tetragonal ordered Ga0.5Al0.5Sb (P-4m2), P-4m2 site ordering, fraction of unlike pairs = 22% by r2SCANh => calculated bandgap 1.38 eV
monoclinic ordered InGaTe1.5Se1.5 (Cm) by AK13 => calculated bandgap 1.11 eV
orthorhombic Al2Se3 (Pna2_1), +0.8% uniaxial deformation along [100] by evGW0@r2SCAN => calculated bandgap 2.05 eV [measured: unstrained Al2Se3 (defect wurtzite, P63mc): band gap 3.1 eV (300 K)]
C18H30N8NiO10 (P-1) by r2SCAN+rVV10 => calculated bandgap 2.61 eV
monoclinic Ag2MgSiS3Se (Cm) by DFT (LDA) => calculated bandgap 1.23 eV
monoclinic Fe8Co2Ga (C2/m) by DFT-r2SCAN => calculated bandgap 0.00 eV
rhombohedral ordered In0.5Al0.5P0.5Sb0.5 (R3m), (11-20) surface plane, 8.4-Å-thick slab by DFT-HSE06 => calculated bandgap 1.47 eV
scheelite-type LuAsO4 by DFT-PBEsol => calculated bandgap 3.67 eV
TbTaO4 (C2/c) by DFT-HSE06 (remark: 4f levels left out) => calculated bandgap 5.73 eV [measured: band gap 4.0 eV (optical transmittance)]
triclinic KMn2O4 (P-1) by r2SCAN+U => calculated bandgap 0.86 eV
Mg2NbN3 (C2/c), on the lattice of Mg2SbN3 by DFT-HSE06 => calculated bandgap 2.32 eV
Cu2In (Fd-3m) by DFT-r2SCAN => calculated bandgap 0.00 eV